DFT results

We ran PBEsol+DMFT on Co₆NiGe₂Si₂ (space group P3m1) and found that its electronic specific-heat coefficient γ is 57.72 mJ/(mol K²). When CoPd3 (space group P63/mmc) is calculated with r2SCAN, the energy above the convex hull is 47 meV/atom, the cohesive energy per atom is 4.23 eV per atom, the Fermi-level density of states is 1.05 per eV per atom, the γ_band is 9.84 mJ/(mol K²) and the mass per unit volume is 11.02 g/cm3. We ran r2SCAN on V₄SnSiC₂ (space group P6̄m2) and found that its energy above the convex hull is 117 meV/atom, its cohesive energy per atom is 5.70 eV per atom, its Fermi-level density of states is 0.62 per eV per atom, its γ_band is 11.76 mJ/(mol K²), its mass per unit volume is 6.33 g/cm3 and its DFT+SOC formation energy is -0.466 eV per atom. When amorphous Si53Mg31Sr16 oxide is calculated with r²SCAN+rVV10 (remark: a learned potential made the glass), the S_vib(300 K) is 1.97 k_B per atom and the E_ZPE is 89.0 meV/atom. When NaFe4Sb12 (space group Im-3) (double counting: fixed, bands: r2scan, kelvin: 600) is calculated with r²SCAN+DMFT at 600 K with a fixed double counting, the magnetic-ion character at the poorer band edge in DMFT, set to 0 if gapless or if a wide band determines the gap is 0.00 % and the electronic heat capacity coefficient by DMFT is 117 mJ/(mol K²). In the lab, NaFe4Sb12 (Im-3) shows a Sommerfeld coefficient of 145 mJ/(mol K²) (below 14 K, from the heat capacity, on a polycrystal). We ran r2SCAN on La₂Mg₃Rh₂ (space group C2/m) and found that its energy above the convex hull is 25 meV/atom, its cohesive energy per atom is 3.93 eV per atom, its Fermi-level density of states is 0.49 per eV per atom, its γ_band is 8.12 mJ/(mol K²) and its mass per unit volume is 5.76 g/cm3. When Sr₂MgNi₁₆ (space group R3m) is calculated with r2SCAN, the energy above the convex hull is 41 meV/atom, the cohesive energy per atom is 4.20 eV per atom, the Fermi-level density of states is 0.98 per eV per atom, the γ_band is 43.9 mJ/(mol K²) and the mass per unit volume is 7.61 g/cm3. When Al₄GeO₈ (space group C2/m) is calculated with r2SCAN, the S_vib at 50 K is 3 J/(mol K), the S_vib at 100 K is 20 J/(mol K), the S_vib at 200 K is 83 J/(mol K), the S_vib at 298 K is 153 J/(mol K), the S_vib at 600 K is 330 J/(mol K) and the S_vib at 1000 K is 482 J/(mol K). We ran r2SCAN on Y₄Fe₂Ga₅ (space group P2/m) and found that its energy above the convex hull is 237 meV/atom, its cohesive energy per atom is 4.03 eV per atom, its Fermi-level density of states is 0.57 per eV per atom, its γ_band is 14.7 mJ/(mol K²) and its mass per unit volume is 5.81 g/cm3. We ran r2SCAN on hcp elemental ruthenium (Ru) (space group P6₃/mmc) and found that its frequency of the lowest Γ-point optical mode (negative values denote imaginary frequencies) is 192.2 cm⁻¹, its orientation-averaged linear thermal expansion coefficient αL(300 K) is 6.034 ppm/K, its linear thermal expansivity normal to the c-axis at 300 K is 5.423 ppm/K, its c-axis coefficient of thermal expansion (CTE) at 300 K is 7.256 ppm/K, its average Grüneisen parameter at 300 K is 2.131 and its molar heat capacity at constant pressure and 300 K is 23.88 J/(mol K). In experiments on it, the linear thermal expansion coefficient is 6.4 10⁻⁶/K (polycrystal, 298 K, CRC Handbook value), the linear thermal expansion coefficient is 6.7 10⁻⁶/K (hcp, in the basal plane, 300 K), the linear thermal expansion coefficient is 8.8 10⁻⁶/K (hexagonal, along c, 323 K) and the heat capacity is 24.06 J/(mol K) (hcp, 298 K). When FePd₅Au₆ (space group Immm) is calculated with r2SCAN, the energy above the convex hull is 36 meV/atom, the cohesive energy per atom is 3.90 eV per atom, the Fermi-level density of states is 0.50 per eV per atom, the γ_band is 14.2 mJ/(mol K²), the mass per unit volume is 15.29 g/cm3 and the DFT+SOC formation energy is -0.102 eV per atom. We ran PBEsol+DMFT on Sc₂TiN (space group Immm) and found that its electronic specific-heat coefficient γ is 8.248 mJ/(mol K²). When Sc₄CuGa (space group Cm) is calculated with r2SCAN, the energy above the convex hull is 65 meV/atom, the cohesive energy per atom is 4.12 eV per atom, the Fermi-level density of states is 0.51 per eV per atom, the γ_band is 7.26 mJ/(mol K²) and the mass per unit volume is 4.18 g/cm3. We ran r2SCAN on YNiC₂ (space group Amm2) and found that its frequency of the lowest Γ-point optical mode (negative values denote imaginary frequencies) is 195.5 cm⁻¹, its orientation-averaged linear thermal expansion coefficient αL(300 K) is 7.702 ppm/K, its average Grüneisen parameter at 300 K is 1.397, its molar heat capacity at constant pressure and 300 K is 76.32 J/(mol K) and its entropy at 298.15 K is 77.72 J/(mol K). When B2 RhIn is calculated with PBEsol+DMFT, the electronic specific-heat coefficient γ is 4.508 mJ/(mol K²). When CsCl-type CaTl (space group Pm-3m) is calculated with ab initio molecular dynamics (r²SCAN, at a learned potential's melting point), the ΔH_fus (AIMD) is 41.8 kJ/mol, the (V_liquid − V_solid)/V_solid at Tm is 12.9 %, the volume of the solid at the calculated melting point from ab initio molecular dynamics is 31.71 Å³/atom, the AIMD liquid density at the calculated melting point is 5.67 g/cm3 and the AIMD density of states at the Fermi level of the liquid at the calculated melting point is 0.67 per eV and atom.